First-principles data

compound & space group & system & measured & theory & remark & result \\
\hline
ZrAg2K2Se4 & No. 21 & - & - & r²SCAN+rVV10 & - & calculated Eg 1.93 eV \\
non-crystalline La–Zr–O (26 at.% La, 11.7 at.% Zr and 62.3 at.% O) & - & - & - & r²SCAN+rVV10 & a learned potential made the glass; this method failed its lab check; its conductivities tend to be low & Allen–Feldman thermal conductivity κAF at room temperature 0.750 W m-1 K-1; thermal diffusivity at room temperature 0.348 mm²/s \\
LuBO3 & P-62c & - & - & PBE0 & - & ε_inf 2.94; lowest zone-center optical phonon frequency 53 1/cm; frequency of the highest optical mode at the Γ point (LO–TO splitting included) 1414 1/cm \\
rhombohedral Bi & R-3m & - & bulk modulus 33 GPa (298 K) & PBE+D3, Reuss's bound, as under hydrostatic pressure & - & bulk modulus K 38 GPa \\
SnRhY & No. 189 & - & - & PBEsol with spin–orbit coupling & - & plasma energy ħω_p 3.2 eV; root-mean-square Fermi velocity 0.36 ×10⁶ m/s; N_↑(EF) + N_↓(EF) 0.61 per eV per atom; electron–phonon mass-enhancement parameter λ 0.56; electron–phonon transport coupling constant λtr 0.72; phonon energy at which the cumulative transport electron-phonon coupling reaches half its total 6.5 meV \\
Cr4O5F2 & No. 20 & - & - & r²SCAN+U+rVV10 & - & bulk modulus K 101 GPa \\
Pt2SnHfSe8 & No. 10 & +1.5% (001) biaxial strain, out-of-plane dimension fixed & - & HSE & - & calculated Eg 0.78 eV \\
NiCrAs & No. 62 & - & - & r²SCAN & - & average Cr Bader charge 0.94 e; average Ni Bader charge -0.08 e; average As Bader charge -0.86 e \\
half-Heusler IrTiSb & No. 216 & - & smallest direct gap 2.4 eV (powder, diffuse reflectance) & r²SCAN & - & calculated SOC-corrected minimum direct gap 1.89 eV \\
MgF2(101)/hexagonal MoS2(0001) interface & - & - & - & r²SCAN+rVV10 & - & work of separation 0.284 J m⁻²; shortest interatomic distance across the interface 3.00 Å; potential step due to the interface dipole 0.190 eV \\
B2 RuV & No. 221 & (110) in-plane biaxial strain of +3% & unstrained RuV (Pm-3m): volume 13.37 Å³/atom (diffraction) & HSE & - & volume 13.4 Å³ per atom \\
Bi3In5 & No. 140 & - & - & r²SCAN+rVV10 & metallic, and in good metals electrons carry most of the heat & electron thermal conductivity at room temperature via the Wiedemann–Franz relation (PBEsol including spin–orbit interaction) 4.5 W m-1 K-1; K/μ 6.17; longitudinal elastic wave velocity (vl) 2.56 km/s; vt 0.94 km/s; average acoustic velocity 1.06 km/s; TD 104 K; κL,min 0.27 W m-1 K-1 \\
Ti2Pt2AlSb & I-42d & - & - & r²SCAN & - & static relative permittivity 23.8 \\
AlGa3SbP3 & No. 6 & - & - & HSE & - & volume 22.3 Å³ per atom \\
PtRh3Ir2Ti2 & No. 69 & - & - & HSEsol & - & density of states within about 0.4 eV of the Fermi energy 0.416 states/eV per atom; highest zone-center phonon frequency of the computed cell 277.8 1/cm; E_mix (ref. TiIrPt2 and TiIrRh2, both P4/mmm) -31.56 meV atom⁻¹ \\
zinc-blende AlN & - & - & - & a thermal average over PBEsol's bands (fitted to HSE06's) & - & electron conductivity effective mass (HSE06) 0.367 m₀ \\
SnSr4SbO & No. 63 & - & - & r²SCAN+rVV10 & - & average Bader volume per Sr atom 20.8 Å³; average Bader volume per Sn atom 57.7 Å³; average Bader volume per Sb atom 56.5 Å³; average Bader volume per O atom 17.3 Å³ \\
SnRuMg & No. 47 & - & - & HISS & without LO-TO splitting & ω_max(Γ) 293 1/cm \\
Ru2Sm3Ge4 & No. 12 & - & - & r²SCAN & - & resistivity temperature coefficient α at room temperature 0.35 % per K; resistivity ρ at T = 77 K 12 uOhm cm; 8 nm wire resistivity at room temperature along the best of three axes 77 uOhm cm; current-weighted MFP at room temperature 3.9 nm; Drude scattering time τ at room temperature 9.5 fs; κel at room temperature from the Wiedemann–Franz relation 11 W m-1 K-1 \\
CuRhSrH6 & No. 149 & - & - & HSE & - & calculated smallest valence-to-conduction band separation at the same k-point 2.28 eV; calculated Eg (with SOC) 1.10 eV \\
Mg3Rb4H10 & No. 64 & scandium replacing magnesium, 8f site, fractional coordinates 0, 0.12, 0.84 & - & HSE & - & ε(+/0) − Ev 2.92 eV; Ec − ε(+/0) 1.54 eV; ε(0/-) − Ev 4.27 eV; Ec − ε(0/-) 0.20 eV \\
ZrSrSi2O7 & No. 14 & - & - & r²SCAN+rVV10 & - & static relative permittivity 10.4 \\
In5LuC3At6 & No. 157 & - & - & r²SCAN+D3(BJ) & - & density ρ 8.562 g/cm³; ⟨dNN⟩ 2.696 Å; length of lattice vector a 6.630 Å; length of lattice vector c 10.42 Å; mean bond length at the Lu site for 3-fold coordination 2.476 Å; mean bond length at the In site for 3-fold coordination 2.505 Å \\
AgZnGaTe3 & Cm & - & - & r²SCAN+rVV10 & - & K/μ 2.56; longitudinal elastic wave velocity (vl) 3.59 km/s; vt 1.82 km/s; average acoustic velocity 2.04 km/s; TD 196 K; κL,min 0.42 W m-1 K-1 \\
SnBa2Ge & No. 38 & - & - & r²SCAN & - & intraband plasma frequency 1.73 eV; Fermi-surface rms average of vF 4.10 ×10⁵ m/s; product of electrical resistivity ρ and carrier mean free path λ 76.8 ×10⁻¹⁶ Ω m²; lowest Drude plasma frequency 0.78 eV; ħω_p (max) 2.33 eV; ρλ product along the best axis 46.4 ×10⁻¹⁶ Ω m² \\
LuOs2Al10 & Cmcm & - & - & r²SCAN & - & intensity reflection coefficient at 450 nm 57 %; intensity reflection coefficient at 550 nm 57 %; intensity reflection coefficient at 633 nm 55 %; intensity reflection coefficient at 650 nm 54 % \\
ZnSrO2 & No. 62 & strontium vacancy defect, at the allowed chemical potentials that minimize its formation energy & - & r²SCAN with HSE06 band edges & - & defect formation energy at mid-gap 1.35 eV \\
VPSe & No. 71 & (001) in-plane biaxial strain of +0.75% & - & PBEsol+DMFT & - & maximum PM-phase persistent d-shell moment 0.428 Bohr magnetons; largest instantaneous d-shell magnetic moment 1.865 Bohr magnetons; quasi-particle mass in units of the bare band mass 1.398 \\
InPtDy & No. 189 & - & - & r²SCAN & - & In 5p electron count per atom (filled states) 2.2; occupied In 5p band center relative to the Fermi level -2.78 eV \\
IrSbTe & P213 & - & - & r²SCAN & - & conduction-band effective mass 1.10 m₀ \\
Ac4CeN5 & No. 79 & - & - & HSE & - & max. abs. magnetic moment per Ce atom (within atomic spheres) 0.88 Bohr magnetons \\
SrGeF6 & No. 148 & - & - & r²SCAN & - & Eg (r2SCAN, no SOC) 7.30 eV \\